DFT results

At the PET-OMAD-S (machine-learned potential) level, In6N2AsPSb2 (space group Cm, #8) shows an atomic volume of 24.9 Å³ per atom.
According to MACE-MPA-0+D3(BJ) (machine-learned potential), Na3KRb2Cs2S4 (space group Fmm2, #42) has an atomic volume of 29.7 Å³ per atom.
At the PET-OMat-S (machine-learned potential) level, RhRbCs2O6 (space group Fm-3m, #225) shows an atomic volume of 20.9 Å³ per atom.
At the DFT-r2SCAN level, KGdC2O6 (space group C2/c, #15) shows an atomic volume of 13.3 Å³ per atom.
According to r2SCANh, Al23Y11Ge2N36 (space group P1, #1) has an atomic volume of 12.3 Å³ per atom.
According to DFT-r2SCAN, SbSO (space group I4/mmm, #139) has an atomic volume of 17.4 Å³ per atom.
At the DFT-r2SCAN level, Y2FeC2 (space group C2/m) shows an atomic volume of 16.0 Å³ per atom.
According to AM05, Ca3BN3 (space group P4/mmm, #123) has an atomic volume of 14.4 Å³ per atom. Measurements on it find a volume of 14.78 Å³/atom (diffraction).